DFT results

With a learned potential, harmonic, on a structure that the potential relaxed and DFT didn't, we obtain for TlCaI3 (Pnma, #62) an upper-to-lower edge frequency ratio of the lowest phonon band gap (machine-learning potential, 1 if no gap) of 1.63, a zero-point energy from a machine-learned potential of 15.1 meV/atom and a MLIP vibrational entropy S_vib at 298 K of 270.0 J/(mol K).
With a learned potential, harmonic, on a structure that the potential relaxed and DFT didn't, we obtain for Ni5V2O8F4 (P-1, #2) (element: Ni) an upper-to-lower edge frequency ratio of the lowest phonon band gap (machine-learning potential, 1 if no gap) of 1.35, a zero-point energy from a machine-learned potential of 68.2 meV/atom, a MLIP vibrational entropy S_vib at 298 K of 346 J/(mol K), a MLIP-predicted mean nickel phonon frequency of 227 cm^-1 and a MLIP-predicted per-axis RMS thermal displacement of Ni atoms at 298 K of 0.073 angstrom.
With a learned potential, harmonic, on a structure that the potential relaxed and DFT didn't, we obtain for Au2Sc3F15 (P-1, #2) an upper-to-lower edge frequency ratio of the lowest phonon band gap (machine-learning potential, 1 if no gap) of 1.05, a zero-point energy from a machine-learned potential of 53.5 meV/atom and a MLIP vibrational entropy S_vib at 298 K of 528 J/(mol K).
With a learned potential, harmonic, on a structure that the potential relaxed and DFT didn't, we obtain for KNaSe (P4/nmm, #129) (element: K) an upper-to-lower edge frequency ratio of the lowest phonon band gap (machine-learning potential, 1 if no gap) of 1, a zero-point energy from a machine-learned potential of 23.8 meV/atom, a MLIP vibrational entropy S_vib at 298 K of 118.8 J/(mol K), a MLIP-predicted mean potassium phonon frequency of 104 cm^-1 and a MLIP-predicted per-axis RMS thermal displacement of K atoms at 298 K of 0.156 angstrom.
Calculations on Y3CuGeSe7 (P63) with a learned potential, harmonic, on a structure that the potential relaxed and DFT didn't yield an upper-to-lower edge frequency ratio of the lowest phonon band gap (machine-learning potential, 1 if no gap) of 1.15, a zero-point energy from a machine-learned potential of 28.2 meV/atom and a MLIP vibrational entropy S_vib at 298 K of 432 J/(mol K).
Experimentally, GaO(OH) (Pnma) has a standard entropy of 51.6 J/(mol K) (298.15 K, low-temperature heat capacity calorimetry). With PET-MAD, harmonic (on a structure that the potential relaxed and DFT didn't), we obtain for GaO(OH) (R3m) an upper-to-lower edge frequency ratio of the lowest phonon band gap (machine-learning potential, 1 if no gap) of 1.05, a zero-point energy from a machine-learned potential of 127.6 meV/atom, a MLIP vibrational entropy S_vib at 298 K of 51.6 J/(mol K) and a MLIP harmonic C_V(298 K) of 58.4 J/(mol K).
Calculations on CuBe (Cmcm, #63) with a learned potential, harmonic, on a structure that the potential relaxed and DFT didn't yield an upper-to-lower edge frequency ratio of the lowest phonon band gap (machine-learning potential, 1 if no gap) of 1.12, a zero-point energy from a machine-learned potential of 56.2 meV/atom and a MLIP vibrational entropy S_vib at 298 K of 43.8 J/(mol K).
With PET-MAD, harmonic (on a structure that the potential relaxed and DFT didn't), we obtain for ZrBeSi (P-6m2, #187) an upper-to-lower edge frequency ratio of the lowest phonon band gap (machine-learning potential, 1 if no gap) of 1.18, a zero-point energy from a machine-learned potential of 64.7 meV/atom, a MLIP vibrational entropy S_vib at 298 K of 58.5 J/(mol K) and a MLIP harmonic C_V(298 K) of 58.2 J/(mol K).